compound; symmetry; system; method; remark; result; expt.
Cs₂Na₂HfSe₄; C222; cell parameters taken from Cs₂Ag₂HfSe₄; DFT (PBEsol); -; mean electron effective mass 0.76 m_e; -
Cs₂SrHg₂I₆; C2/m; -; r2SCAN+rVV10; -; calculated band gap 1.85 eV; -
MgCoZn; Imma; -; phonons alone in PBEsol, with the spins held in order, at 300 K; -; "phonon-limited mean free path of electrons at 300 K 15.5 nm; phonon-limited resistivity at 300 K 10.71 μΩ cm"; -
La₃Ag₄Au₄; Immm; -; DFT (r2SCAN); -; formation energy -0.55 eV/atom; -
InGaAlP₃; Cm; -; DFT (PBEsol); -; "lowest optical phonon at the zone centre (negative if imaginary) 79.42 cm⁻¹; mean electronic relative permittivity 9.952; mean lattice thermal conductivity at 300 K 30.74 W/(m K); mean lattice thermal conductivity at 300 K with a single isotope of each element 30.98 W/(m K); long-wavelength refractive index (mean over directions) 3.155"; -
manganous carbonate; P2/c; -; r2SCAN+U; -; "mean on site force constant (Mn) 130 N/m; mean on site force constant (C) 896 N/m; mean on site force constant (O) 397 N/m"; -
In₂Al₂NP₃; P3m1; (112̄0) surface, 9.6 Å thick; hybrid DFT (HSE06); -; calculated band gap 1.56 eV; -
Ca₂TiRh₅Si₂; P4/mbm; -; DFT (r2SCAN); -; "field gradient Vzz (Ca) 2.92 ×10²¹ V/m²; field gradient's asymmetry (Ca) 0.61; quadrupole coupling size (Ca) 2.88 MHz; highest NQR line (Ca) 0.594 MHz; field gradient Vzz (Ti) -0.71 ×10²¹ V/m²; field gradient's asymmetry (Ti) 0.00"; -
ZnBeSe₂; Pna2₁; 300 K; DFT (r2SCAN); -; "frequency below which heat is carried (50%) 48 cm-1; frequency below which heat is carried (90%) 138 cm-1"; -
BaSb₂B₂O₇; R32; -; hybrid DFT (HSE06); -; "calculated least direct gap 4.15 eV; calculated band gap with spin-orbit coupling 3.58 eV"; -
Mg₃HfIr₄; P4/mmm; -; DFT (r2SCAN); -; "plasma frequency 6.26 eV; rms Fermi velocity 8.51 ×10⁵ m/s; resistivity times mean free path 11.1 ×10⁻¹⁶ Ω m²; lowest plasma frequency 6.20 eV; highest plasma frequency 6.40 eV; resistivity times mean free path along best axis 11.0 ×10⁻¹⁶ Ω m²"; -
TlNi15AlSi7O32; Cm; -; B3LYP; -; formation energy -2.05 eV/atom; -
BaSn5; P6/mmm; -; MS2; -; "longitudinal speed of sound 3.08 km/s; transverse speed of sound 1.65 km/s; Debye temperature 175 K"; Debye temperature 182 K (roughly, from the low-temperature heat capacity, on a single crystal)
AlZr6N4; Cmcm; -; DFT (r2SCAN); metallic, and in good metals electrons carry most of the heat; "electronic thermal conductivity by Wiedemann Franz at 300 K 11 W/(m K); bulk over shear modulus 1.67; longitudinal sound speed 7.16 km/s; transverse sound speed 4.13 km/s; mean sound speed 4.59 km/s; Debye temperature 561 K; minimum lattice thermal conductivity 1.5 W/(m K)"; -
Ba2CuOsO6; I4/mmm; -; DFT (r2SCAN); -; "site moments (Cu) 0.60 μB; site moments (Os) 0.78 μB"; -
RhNbO₄; I4₁md; -; DFT (r2SCAN); -; "hole mass (in the ab plane) 1.6 m_e; hole mass (along c) 1.4 m_e"; -
Lu6NpO12; R-3; -; DFT (r2SCAN); -; net magnetic moment 0.05 μB/atom; -
Re₂OF₈; C2/m; -; hybrid DFT (HSE06); -; calculated band gap 1.02 eV; -
TlSnPS₄; Pna2₁; -; r2SCAN+rVV10; -; "calculated least direct gap 1.75 eV; calculated band gap with spin-orbit coupling 1.62 eV"; -
Au₂WSe; R3̄m; -; HISS; -; calculated band gap 0.00 eV; -
In₅NP₄; I4̄; -; SCAN; doubtful: it includes the strain energy of another functional's geometry; formation energy -0.24 eV/atom; -
Mg₂PdSn₂; C2/m; -; DFT (r2SCAN); -; states at the Fermi level 0.33 per eV per atom; -
Fm3̄m NaBr(100) on top of C2/m BaBiO₃(010), coincidence cell 3; -; -; r2SCAN+rVV10; -; "work of separation 0.556 J/m²; shortest distance across 2.21 Å; interface dipole -0.0634 eV"; -
TaNb₆Zn; Pm3̄; -; hybrid DFT (HSE06); -; lowest optical phonon at the zone centre (negative if imaginary) 89.26 cm⁻¹; -
Fr5IBr4; Immm; -; r2SCAN+rVV10; -; distance to the next valence band 0.09 eV; -
Ta₂CoRh; P4/mmm; -; DFT (r2SCAN); -; "colour CIELAB (L*) 79; colour CIELAB (a*) 1; colour CIELAB (b*) 2; colour CIELAB (C*) 2"; -
wurtzite zinc monoxide; -; gallium-nitrogen pair (Ga_Zn–N_O); PBE0; -; transition level above valence band (+1/0) 0.93 eV; -
PdAuBi; I4mm; -; DFT (r2SCAN); -; "plasma frequency 6.57 eV; rms Fermi velocity 9.54 ×10⁵ m/s; resistivity times mean free path 11.2 ×10⁻¹⁶ Ω m²; lowest plasma frequency 6.20 eV; highest plasma frequency 6.75 eV; resistivity times mean free path along best axis 10.8 ×10⁻¹⁶ Ω m²"; -
SrCaMnTiO6; P21; -; r2SCAN+U; -; bulk modulus 191 GPa; -
KNiCl3; Pm-3m; on the lattice of KHgCl3; hybrid DFT (HSE06); -; "shear modulus (Hill average) 8.38 GPa; Young's modulus (Hill average) 19.78 GPa; elastic constant C11 15.16 GPa; elastic constant C12 7.87 GPa; elastic constant C44 14.48 GPa; largest spin moment on one atom 1.821 μB"; -
CdSc₂Se₄; Fd3̄m; -; r2SCAN+rVV10; -; "mean on site force constant (Cd) 89 N/m; mean on site force constant (Sc) 116 N/m; mean on site force constant (Se) 111 N/m"; -
liberite (lithium beryllium silicate); -; -; DFT (r2SCAN); -; volume 8.8 Å³/atom; volume 8.88 Å³/atom (diffraction)